First-principles data

Formula, Symmetry, Case, Theory, Result, measured
MgCu2Ga, P6_3/mmc, -, r2SCAN, free-carrier plasma frequency 7.13 eV; rms electron group velocity at EF 10.8 ×10⁵ m/s; ρ0 × λ 10.7 ×10⁻¹⁶ Ω m²; minimum plasma energy ħω_p 5.55 eV; largest intraband plasma frequency 7.80 eV; ρ × λ (best axis) 9.21 ×10⁻¹⁶ Ω m², -
Na3PTe4, I-43m, -, r2SCAN+rVV10, Te quadrupolar asymmetry parameter ηQ 0.00, -
Cu2B2SeS3, C2, holes, HSE06 + spin-orbit coupling, "Seebeck coefficient (1e+18 cm⁻³ doping, 900 K) 693 uV/K; Seebeck coefficient (1e+19 cm⁻³ doping, 900 K) 495 uV/K; Seebeck coefficient (1e+20 cm⁻³ doping, 900 K) 307 uV/K; Seebeck coefficient (1e+21 cm⁻³ doping, 900 K) 157 uV/K", -
BaZnO2, Pnma, -, r2SCAN, volume 16 Å³ per atom, BaZnO2 (P3121): volume 17.00 Å³/atom (diffraction)
SrCuZn, C2/m, -, r2SCAN, interband imaginary permittivity ε″ at 0.5 eV 88; interband imaginary permittivity ε″ at 0.75 eV 58; interband imaginary permittivity ε″ at 1 eV 32; interband imaginary permittivity ε″ at 1.25 eV 22; interband imaginary permittivity ε″ at 1.5 eV 17; interband imaginary permittivity ε″ at 2 eV 11, -
Ni7Cu, Fm-3m, -, r2SCAN+rVV10, spin polarization ratio near the Fermi energy -75.56 %; highest spin magnetic moment among all atomic sites 0.773 μB, -
Ag3VTe4, P-43m, -, r2SCAN+rVV10, C11 38.2 GPa; C12 13.8 GPa; C44 6.3 GPa, -
VWO4, Pna2_1, -, r2SCAN+U, bulk-to-shear modulus ratio 2.05; vl 7.04 km/s; vt 3.83 km/s; average speed of sound 4.27 km/s; Debye temperature TD 578 K; minimum phonon thermal conductivity 1.7 W/m·K, -